Calculated properties

[r2SCAN meta-GGA] BaZnO2 (P3121): volume = 17 Å³/atom [measured: volume = 17.00 Å³/atom (diffraction)]
[optB88-vdW] PbCaK2O4 (P2/m): volume = 16 Å³/atom
[r2SCAN meta-GGA] RuMo3CN (Imm2), +0.5% axial strain in the [100] direction: volume = 12 Å³/atom
[r2SCAN meta-GGA] Sn3MoTi12 (Pmmm): volume = 18 Å³/atom
[DFT (PBEsol)] RbPt5Ge2 (P4/mmm): volume = 21 Å³/atom
[r²SCAN+rVV10] Al2MgSiN4 (Pnma): volume = 11 Å³/atom
[DFT (PBEsol)] CdAgCuGeS2Te2 (P1): volume = 25 Å³/atom
[DFT-LDA] Ga2Cd2AgCuSe6 (P1): volume = 24 Å³/atom
[r2SCAN meta-GGA] RhZr3 (Cmcm): volume = 21 Å³/atom
[r2SCAN meta-GGA] Y5Si0.75In2.25 (P63/mcm), random alloy: volume = 28 Å³/atom
[r²SCAN+U+rVV10] NiLi2O2 (R-3m): volume = 8 Å³/atom [measured: NiLi2O2 (Immm): volume = 9.39 Å³/atom (diffraction)]
[PET-MAD-S 1.6+D3(BJ) (machine-learned potential)] InZn3ScO6 (R3m): volume = 12 Å³/atom
[r2SCAN meta-GGA] CuGeAsTe (P2_1/c): volume = 25 Å³/atom
[r²SCAN+rVV10] Gd2CoSiI2 (P3m1): volume = 27 Å³/atom
[PET-OMAD-S (machine-learned potential)] V2Ag2MgBaO8 (P-3), +2.25% axial strain in the [1-100] direction: volume = 13 Å³/atom
[r2SCAN meta-GGA] Na2NiSeS (Cmc21): volume = 20 Å³/atom
[PET-OMat-S (machine-learned potential)] Co4Pt (I4/m): volume = 12 Å³/atom
[r2SCAN meta-GGA] Pu3BaRb2O12 (R-3m): volume = 18 Å³/atom
[r2SCAN meta-GGA] SnAu2Pd2 (Imma): volume = 18 Å³/atom
[DFT (PBEsol)] Zn2CaO3 (Immm): volume = 11 Å³/atom
[r2SCAN meta-GGA] Fe3RuTi4 (I4/mmm), external pressure of 2 GPa: volume = 13 Å³/atom
[MACE-MPA-0 (machine-learned potential)] NbMoCu2Al4 (C222): volume = 15 Å³/atom
[r2SCAN meta-GGA] Hf2WTaC4 (C2/m): volume = 11 Å³/atom
[r²SCAN+rVV10] FrHgCl2 (I4mm): volume = 34 Å³/atom